DFT results

Formula, Space group, Case, Functional, Remark, Result, experiment
TlI, "P63/mmc, hexagonal", -, r2SCAN+rVV10, -, average volume per atom 42.3 A^3/atom, TlI (Pm-3m): volume = 36.99 Å³/atom (diffraction)
RhNa3F6, "P21/c, monoclinic", -, r2SCAN meta-GGA, -, ΔE_f -2.58 eV atom⁻¹, -
Zr2BI2, "P-3m1, trigonal", -, DFT-LDA, -, ΔE_f -0.91 eV atom⁻¹, -
Al7Mn8Si9, "P4mm, tetragonal", -, r2SCAN meta-GGA, the magnetic order is undecided, net magnetization 0.04 Bohr magnetons per atom, -
LaBN2, "P-6, hexagonal", -, r2SCAN meta-GGA, -, average volume per atom 15.4 A^3/atom, LaBN2 (P-1): volume = 12.64 Å³/atom (diffraction)
PbY3C, "Pm-3m, cubic", -, GGA-PBE, -, D_calc 6.79 g/cc; decomposition energy ΔE_d (compound minus competing phases) -118 meV per atom; cohesive energy E_c 5.26 eV atom⁻¹; DOS at E_F 0.47 per eV per atom, -
Lu2S, P-3m1, -, r2SCAN meta-GGA, -, D_calc 8.99 g/cc; decomposition energy ΔE_d (compound minus competing phases) -5 meV per atom; cohesive energy E_c 5.25 eV atom⁻¹; DOS at E_F 0.81 per eV per atom, -
ordered Sn0.5Si0.5O2, "Cmmm, orthorhombic", -, PET-OMat-S (machine-learned potential), -, average volume per atom 10.2 A^3/atom, -
AlSb, "F-43m, cubic", "+3% uniaxial strain along [001], other dimensions held", GGA-PBEsol, -, calculated bandgap 1.07 eV, unstrained AlSb (F-43m): band gap = 1.6 eV (300 K)
Rb2PoCl6, "P42/m, tetragonal", -, r2SCAN meta-GGA, -, calculated bandgap 4.06 eV, -
Nb, "Im-3m, cubic", at 20 GPa, DFT-LDA, -, N(E) within ~0.2 eV of E_F 1.325 states/eV per atom; ⟨v_F⟩ 6.252 10⁵ m/s; Drude plasma energy ħω_p averaged over directions 10.36 eV; ⟨ρλ⟩ (orientational average) 3.549 10⁻¹⁶ Ω m², "Nb (Im-3m) at ambient pressure: plasma energy = 7.21 eV (from infrared Drude fit, optical), product of resistivity and mean free path = 3.72 10⁻¹⁶ Ω m² (the material constant of Mayadas et al.)"
SrSiO3, Pm-3m, -, r2SCAN+rVV10, -, D_calc 5.59 g/cc; decomposition energy ΔE_d (compound minus competing phases) 225 meV per atom; cohesive energy E_c 6.15 eV atom⁻¹, "SrSiO3 (monoclinic, C2/c): density = 3.65 g/cm³"